Values from experiment

[experimental] Rb2Mo15S19 (R-3c, hexagonal axes, Z = 6, diffraction): volume of the unit cell = 4336 Å³